Simulation summary

Compound & Space group & System & Functional & Remark & Result & experiment \\
\hline
Sc-V-Ga compound Sc$_3$V$_2$Ga$_4$ & P6$_3$/mcm & - & DFT-PBE & - & volume per atom 18 Å³ per atom & - \\
copper vanadium oxide CuVO$_3$ & Cmcm & - & DFT-r2SCAN & - & E$_{form}$ -1.8 eV per atom & - \\
KSbF6 & R-3 & - & PBE0 & - & E$_{form}$ -2.7 eV per atom & - \\
zinc-blende CdTe & F-43m & -1% uniaxial strain along [111] & DFT-PBEsol & - & direction-averaged hole mass m$_h$ (harmonic mean) 0.140 m_e; ΔE vs. the undeformed cell 0.641 meV per atom; applied uniaxial stress (σ > 0 for tension) -0.502 GPa & unstrained CdTe (zincblende, F-43m): hole mass = 0.66 m_e \\
strontium aluminum germanide SrAlGe & P$\bar{6}$m2 & - & r²SCAN, from the optical spectrum & - & free-carrier plasma energy 4.05 eV & - \\
barium silver oxide BaAg$_7$O$_8$ & Pm$\bar{3}$ & - & DFT-r2SCAN & - & E$_{form}$ -0.5 eV per atom & - \\
Ti-Mn-Fe-Al compound TiMnFeAl & F$\bar{4}$3m & - & DFT-r2SCAN & - & volume per atom 14 Å³ per atom & - \\
rock-salt SrO & Fm-3m & - & DFT-PBEsol & without LO-TO splitting & highest optical phonon frequency at Γ 206 cm^-1 & highest zone-centre phonon = 224.2 cm⁻¹ (TO mode) \\
lithium lead fluoride LiPbF$_3$ & R3c & - & r²SCAN, at 0 K, by one route & - & spontaneous polarization P$_s$ 42.6 μC/cm² & - \\
LuBr2F & Immm & - & DFT-r2SCAN & - & volume per atom 29 Å³ per atom & - \\
6H-PbI2 & P3m1 & sheet, 3 layers & PBE+D3(BJ) & - & energy of cleavage 0.2 J/m² & - \\
KSrTiOsO6 & Fddd & transition: Néel & r²SCAN+U fit to orders & - & T_N^MF (total-energy mapping) 397 K; θ$_{CW}$ (fit to energies of magnetic configurations) -1078 K; magnon bandwidth from energy mapping 104 meV & - \\
InYSSe$_2$ & R3m & freestanding sheet, 1 layer thick & PBE+D3(BJ) & - & energy of cleavage 0.3 J/m² & - \\
cubic lithium sulfide & - & -2% [111] uniaxial strain & DFT-PBEsol & doubtful & volume per atom 15 Å³ per atom & unstrained Li2S (Fm-3m): volume = 15.62 Å³/atom (diffraction) \\
CsAuBrCl2 & P4/mmm & - & DFT-HSE06 & - & calculated E$_{gap}$ 0.6 eV & - \\
Th$_2$SbP$_2$ & P4/nmm & - & rev-vdW-DF2 & - & ρ$_{calc}$ 8.54 g cm⁻³; E$_{compound}$ − E$_{competing}$ phases 35 meV per atom; electronic density of states at the Fermi level N(E$_F$) 0.45 per eV per atom & - \\
Gd-Os-Ir compound Gd$_2$OsIr$_3$ & R$\bar{3}$m & - & DFT-r2SCAN & - & compression modulus 206 GPa & - \\
CdFe2F6 & C2/m & - & DFT-PBE & - & volume per atom 13 Å³ per atom & - \\
Zr2Nb3Al & R-3m & - & DFT-r2SCAN & - & ρ$_{calc}$ 6.88 g cm⁻³; E$_{coh}$ per atom 5.86 eV per atom; electronic density of states at the Fermi level N(E$_F$) 1.166 per eV per atom & - \\
Cu4CrSe4 & I-42m & - & DFT-r2SCAN & - & volume per atom 19 Å³ per atom & - \\
ThCuNSe & R$\bar{3}$m & - & DFT-HSE06 & - & calculated lowest direct bandgap 1.90 eV & - \\
Ag-Hg compound Ag$_3$Hg$_2$ & R$\bar{3}$m & spin-restricted & DFT-r2SCAN & - & volume per atom 20 Å³ per atom & - \\
Sb2Sr2CaFe2O8 & I4/mmm & - & optB86b-vdW+U & - & total magnetic moment per atom 0.5 μ_B/atom & - \\
BaMgF4 & Cmc21 & - & DFT-r2SCAN & - & area-weighted mean surface energy from the Wulff construction 0.56 J/m²; relative area of the most exposed facet family in the Wulff construction 46 %; flatness of the Wulff construction 1.61; elongation of the crystal's equilibrium form 1.19; formation energy at a particle size of 5 nm -3.944 eV per atom & - \\